DFT results

La6WO12 (space group R-3) / r²SCAN / shear modulus 54.3 GPa / Young's modulus 143 GPa / Poisson ratio 0.32 / density 6.59 g/cm³ / hydrostatic bulk modulus 131 GPa / universal anisotropy index 0.06
Bi1 Ca3 Pt8 (space group R3m) / r²SCAN / states at the Fermi level 0.53 per eV per atom
caesium metavanadate (CsVO3) (space group Pbcm), evaluated at temperature T = 300 K / r²SCAN / median speed (heat carriers) 2.4 km/s
Cr3 Ir1 Rh4 (space group I4/mmm) / r²SCAN / mean Bader basin volume (Cr) 10.1 Å³ / mean Bader basin volume (Rh) 15.5 Å³ / mean Bader basin volume (Ir) 16.5 Å³
α-calcium fluoride, uniaxial strain ε = +0.75% along [110] / WC / volume 13 Å³ per atom [observed: unstrained CaF2 (Fm-3m): volume = 13.59 Å³/atom (298 K, diffraction)]
Co3 Mn1 V4 (space group Im-3m) / r²SCAN / shear modulus 108 GPa / Young's modulus 276 GPa
B1 Rh2 Zn2 (space group P4/mbm) / r²SCAN / volume 13 Å³ per atom
LaCr3(BO3)4 (space group R32) / r2SCAN+U / electron density of states mass 2.1 m_e / effective density of conduction states at 300 K 7.8e+19 per cm³ / distance to the next conduction band of its spin 0.09 eV / distance to the conduction bottom of the other spin 0.84 eV / hole mass 3.7 m_e / hole density of states mass 3.8 m_e
ordered ScAs0.75P0.25 (space group Cmmm) / r²SCAN / plasma frequency 2.41 eV / rms Fermi velocity 6.48 ×10⁵ m/s / resistivity times mean free path 56.8 ×10⁻¹⁶ Ω m² / lowest plasma frequency 2.31 eV / highest plasma frequency 2.59 eV / resistivity times mean free path along best axis 50.3 ×10⁻¹⁶ Ω m²
marcasite iron ditelluride (space group Pnnm), antimony substituting for tellurium, in the growth limit that most favours this defect / r2SCAN with HSE06 band edges / formation energy with Fermi level in mid gap 0.42 eV
B6 Br1 K3 O10 (space group R3m), silicon substituting for boron, Wyckoff position 9b at (0.25, 0.75, 0.34), most favourable chemical potential limit for the defect / r2SCAN with HSE06 band edges / formation energy with Fermi level in mid gap 0.99 eV
Rb4IrO4 (space group C2/m) / HSE / calculated widest gap near the Fermi level 2.251 eV / calculated gap between filled and empty levels 2.251 eV / largest spin moment on one atom 1.438 μB
Ba4 Ga2 O7 (space group P2_1/c), gallium vacancy defect, Wyckoff 4e, x = 0.07, y = 0.07, z = 0.2 / r2SCAN with HSE06 band edges / transition level above valence band (0/-1) 1.61 eV / transition level below conduction band (0/-1) 3.43 eV / transition level above valence band (-1/-3) 2.33 eV / transition level below conduction band (-1/-3) 2.72 eV
Ge1 Mn1 Pd1 (space group P-62m) / r2SCAN+DMFT at 600 K with a fixed double counting, paramagnetic / paramagnet's gap by DMFT 0.0 eV / largest instantaneous local moment along one axis by DMFT 3.63 μB / paramagnet's largest lasting local moment along one axis by DMFT 3.47 μB
Cu1 In1 Se3 Sr1 (space group P2_1/m), evaluated at temperature T = 300 K / r2SCAN+rVV10 / lattice thermal conductivity 1.5 W/(m K) / isotopically pure lattice thermal conductivity 1.5 W/(m K) / lattice thermal conductivity in 100 nm grains 1.1 W/(m K) / lattice thermal diffusivity 0.89 mm²/s / isochoric heat capacity 1.66 MJ/(m³ K) / heat capacity weighted anharmonic linewidth percent of frequency 4.3
Ag1 Ca1 Se4 U1 (space group Imma) / r2SCAN+rVV10 / calculated least direct gap 1.08 eV / calculated band gap with spin-orbit coupling 0.88 eV
Au2 Pd3 Pt1 (space group P4/mmm), neutral gold vacancy defect, 24-atom supercell, referenced to the pure elements / GGA-PBEsol / formation energy 1.4 eV
Ir5 Mo2 Pd1 (space group Amm2) / r²SCAN / permittivity at 633 nm (ε1) 10 / permittivity at 633 nm (ε2) 43
ordered Hg0.5Zn0.5S (space group Cm), sulfur on the zinc site, 2a site (0.49, 0, 0.48), most favorable growth conditions for the defect / r2SCAN with HSE06 band edges (remark: further charges may be stable) / formation energy with Fermi level in mid gap 2.01 eV
Ag6 O4 Sr1 (space group Pnna) / r²SCAN / electrons per atom (filled shells, Ag 4d) 9.7 / band centre from the valence band top (filled shells, Ag 4d) -3.36 eV / electrons per atom (filled shells, O 2p) 5.1 / band centre from the valence band top (filled shells, O 2p) -3.07 eV
Sb5 U3 V1 (space group P6_3/mcm) / r²SCAN / net magnetic moment 1.1 μB per atom
In2Si0.2Ge1.8O7 (space group C2/m), random solid solution / HSE / calculated band gap with spin-orbit coupling 3.93 eV / calculated least direct gap 3.96 eV / calculated gap bowing 0.25 eV
Ga1 Hf2 N1 (space group P6_3/mmc) / rev-vdW-DF2 / calculated band gap 0.0 eV
ordered Ta0.4Nb0.6 (space group Fmmm) / r²SCAN / states at Fermi level with spin-orbit coupling 1.35 per eV per atom / cohesive energy with spin-orbit coupling 6.82 eV/atom
Cs2 Pb2 S1 Te2 (space group C2/m) / GGA-PBEsol / lowest optical phonon at the zone centre (negative if imaginary) 23.41 cm⁻¹
As4 Ba2 Ga2 Sr1 (space group C2/m), evaluated at temperature T = 600 K / r2SCAN+rVV10 / lattice thermal conductivity 0.96 W/(m K) / isotopically pure lattice thermal conductivity 0.97 W/(m K) / lattice thermal conductivity in 100 nm grains 0.83 W/(m K) / lattice thermal diffusivity 0.66 mm²/s / isochoric heat capacity 1.47 MJ/(m³ K) / heat capacity weighted anharmonic linewidth percent of frequency 4.2
H4 La2 Te1 (space group R-3m) / GGA-PBEsol / mean electron effective mass 0.71 electron masses
C1 Se1 Ti2 (space group R3m) / r²SCAN / field gradient Vzz (C) 0.27 ×10²¹ V/m² / field gradient's asymmetry (C) 0.00 / field gradient Vzz (Se) 5.67 ×10²¹ V/m² / field gradient's asymmetry (Se) 0.00
MnGeSb2O8 (space group Cmmm) / GGA-PBEsol (remark: not the ground state) / density of states within about 0.4 eV of the Fermi level 0.177 states/eV per atom / spin polarisation near the Fermi level 64.31 % / shear modulus (Hill average) 77.96 GPa / Young's modulus (Hill average) 205.6 GPa / largest spin moment on one atom 3.872 μB / Poisson's ratio (Hill average) 0.319
O1 Ta1 Ti3 (space group Pm-3m) / GGA-PBEsol / calculated band gap 0.0 eV
strontium tungstate (SrWO4) (space group Cmc2_1) / r²SCAN (remark: has imaginary modes) / electronic permittivity 4.57 / refractive index 2.14 / birefringence 0.183 / reflectance below the gap 0.131 / electronic polarisability 10.5 Å³ per formula unit / highest polar longitudinal frequency 914 cm-1 [observed: SrWO4 (I41/a): refractive index = 1.8618 (at 589 nm, in the basal plane)]
Al1 Ga1 Se4 Sr1 (space group P4/nbm), hole carriers / r2SCAN with spin–orbit coupling / Seebeck coefficient at 900 K (doping 1e+18 per cm³) 737 μV/K / Seebeck coefficient at 900 K (doping 1e+19 per cm³) 539 μV/K / Seebeck coefficient at 900 K (doping 1e+20 per cm³) 341 μV/K / Seebeck coefficient at 900 K (doping 1e+21 per cm³) 148 μV/K